Simulation summary

At the diffusion Monte Carlo on cohesion (with LDA's fixed nodes) level, Mg3NF3 (Pm-3m) shows a DMC cohesive energy of 4.55 eV/atom.

According to diffusion Monte Carlo on cohesion (with LDA's fixed nodes), NaCl-type BaO has a DMC cohesive energy of 5.12 eV/atom. In experiments on BaO (Fm-3m), the cohesive energy is 5.04 eV per atom (with the zero-point motion left in, extrapolated to 0 K, from enthalpies of formation and atomisation).

At the diffusion Monte Carlo on cohesion (with LDA's fixed nodes) level, SiO2 (C2/m) shows a DMC cohesive energy of 6.46 eV/atom. In the lab, SiO2 (quartz, P3121) shows a cohesive energy of 1851 kJ/mol (0 K).

At the diffusion Monte Carlo on cohesion (with LDA's fixed nodes) level, Ba2SiP4 (I-42d) shows a DMC cohesive energy of 4.05 eV/atom.

At the diffusion Monte Carlo on cohesion (with LDA's fixed nodes) level, BeIn2S4 (I-42m) shows a DMC cohesive energy of 3.85 eV/atom.

According to diffusion Monte Carlo on cohesion (with LDA's fixed nodes), Ba2Sr(BO3)2 (C2/m) has a DMC cohesive energy of 6.16 eV/atom.

At the diffusion Monte Carlo on cohesion (with LDA's fixed nodes) level, KPO3 (Pnma) shows a DMC cohesive energy of 5.02 eV/atom.